| crystal | symmetry | case | experiment | theory | result |
|---|---|---|---|---|---|
| YRuSn2 | Cmcm | wavelength: 633, thickness: 10 | - | PBEsol | lowest principal plasma energy 2.41 eV; power reflection coefficient at 633 nm 47 %; quasi-static Q_LSPR (−ε_1/ε_2) at 633 nm 0.00; lightness L* 76; CIELAB a* -4; b* value 2 |
| Rb3I2 | R-3m | - | - | r²SCAN, for the best-conducting or the mean polarisation | photon energy for an interband contribution of 1 to the imaginary permittivity (light polarized along the best-conducting direction or polarization-averaged) 5.49 eV; lowest plasmon energy (best-conducting or mean polarization) 1.30 eV |
| MnRuAs | Ima2 | - | - | r2SCAN | volumetric mass density 8.68 g/cm^3; energy relative to competing phases -84 meV/atom; energy of cohesion 4.52 eV/atom; electronic DOS g(E_F) 0.26 per eV per atom |
| SnPtSe4 | C2/m | sheet, 2 layers | - | r²SCAN+D3(BJ)-ATM | cleavage energy E_cl 0.26 J m-2 |
| Cs2Pt3Po4 | C2/m | - | - | r²SCAN+rVV10 | average volume per atom 34.6 Å³ per atom |
| beta-GaAlO3 | - | +1.5% biaxial strain in the (001) plane | GaAlO3 (alloy, R-3c): band gap 6.45 eV (film, XPS energy-loss onset) | PBE0@PBE | calculated band-gap energy 5.69 eV |
| Y2Zr4O11 | Cm | - | Zr0.8Y0.4O2.2 (alloy, cubic, Fm-3m): density 5.75 g/cm³ (single crystal, 298 K) | PBE | volumetric mass density 5.66 g/cm^3; energy relative to competing phases -3 meV/atom; energy of cohesion 7.46 eV/atom |
| HfTaCN | P4/mmm | - | - | LDA | average volume per atom 10.9 Å³ per atom |
| Mg2ZnP2 | P3m1 | - | - | r2SCAN | average volume per atom 18.3 Å³ per atom |
| YAlGe | Cmcm | - | - | r2SCAN | volumetric mass density 5.15 g/cm^3; energy relative to competing phases -28 meV/atom; energy of cohesion 4.59 eV/atom; electronic DOS g(E_F) 0.26 per eV per atom |
| Al3RhO6 | R-3 | - | - | r²SCAN+rVV10 | volumetric mass density 5.17 g/cm^3; energy of cohesion 6.13 eV/atom |
| rutile SnO2 | - | -1.5% biaxial strain in the (001) plane | SnO2 (P42/mnm): band gap 3.5 eV (n-type electrode) | HSE06@PBE | calculated band-gap energy 2.89 eV |
| Li8SrPt | R-3 | - | - | r2SCAN | volumetric mass density 2.33 g/cm^3; energy of cohesion 2.12 eV/atom; electronic DOS g(E_F) 0.466 per eV per atom |
| In3Sn4P3S4 | R3m | - | - | r²SCAN+rVV10 | net magnetization 0.00 μB per atom |
| Ti2PH2 | P-3m1 | - | - | linear response in PBEsol | electron-phonon interaction constant λ 0.30 |
| LiPGeO4 | I-4 | - | - | HSE06@PBE | calculated band-gap energy 4.15 eV |
| MgNb2O4 | Pm | - | - | HSE06 | calculated direct band gap 2.34 eV |
| Ta2WRu | P4/mmm | - | - | PBE | formation energy per atom -0.28 eV/atom |
| ZrVB2 | P4/mmm | - | - | PBEsol | density of states N(E) averaged over approximately E_F ± 0.2 eV 0.380 states/eV per atom; average Fermi velocity 6.164 10⁵ m/s; Hill-averaged shear modulus G_H 113.1 GPa; Young's modulus E in the Hill approximation 283.4 GPa; second-order elastic constant C11 330.7 GPa; second-order elastic constant C12 171.4 GPa |
| BaAgTeF | P4/nmm | - | - | PET-OMAD-S (machine-learned potential) | Hill-averaged shear modulus G_H 15.64 GPa; Young's modulus E in the Hill approximation 42.00 GPa; second-order elastic constant C11 82.70 GPa; second-order elastic constant C12 28.73 GPa; second-order elastic constant C13 37.37 GPa; second-order elastic constant C33 44.96 GPa |
| Hg3S2F2 | I213 | - | density 8.68 g/cm³ (cubic, calculated from lattice parameter, X-ray density) | r²SCAN+rVV10 | volumetric mass density 8.83 g/cm^3; energy relative to competing phases -62 meV/atom; energy of cohesion 2.37 eV/atom |
| PdGe | Pm-3m | - | - | PBEsol | calculated band-gap energy 0.00 eV |
| TaVN2 | P-6m2 | - | - | PBE | wavenumber of the lowest-lying optical phonon at the Brillouin zone centre (negative if imaginary) 218.3 cm⁻¹ |
| fcc Ca | Fm-3m | - | density 1550 kg/m³ (α fcc, 298 K) | r2SCAN | volumetric mass density 1.54 g/cm^3; energy relative to competing phases 0 meV/atom |
| NiPd3Zn | P4/nmm | u: 6.7, double counting: fixed, kelvin: 600 | - | PBEsol+DMFT at 600 K with U = 6.7 eV and a fixed double counting, paramagnetic | band gap of the paramagnetic state from DMFT 0.0 eV |
| VCrGaC | P63mc | - | - | r2SCAN | net magnetization 0.00 μB per atom |
| defect chalcopyrite ZnGa2Se4 | - | - | - | LDA | hole effective mass m_h* harmonically averaged over directions 0.251 m_e |
| Ti2CO | R-3m | - | - | PBEsol with the coupling to phonons | electronic specific heat coefficient γ 5.46 mJ/(mol K²) |
| body-centered cubic Ba | - | - | volume 62.50 Å³/atom (5 K, diffraction) | PBEsol | average volume per atom 58.2 Å³ per atom |
| trirutile NiTa2O6 | - | - | - | r²SCAN+U | volumetric mass density 8.41 g/cm^3; energy relative to competing phases -34 meV/atom |
| Sr2Br3 | P63mc | - | - | r2SCAN | volumetric mass density 4.13 g/cm^3; energy relative to competing phases 28 meV/atom; energy of cohesion 3.67 eV/atom |
| AgBi2Se3Cl | P21/m | - | - | HSE06 with spin-orbit coupling | HSE06 direct–fundamental gap difference including SOC 0.23 eV; decrease in the HSE06 bandgap on including SOC 0.28 eV |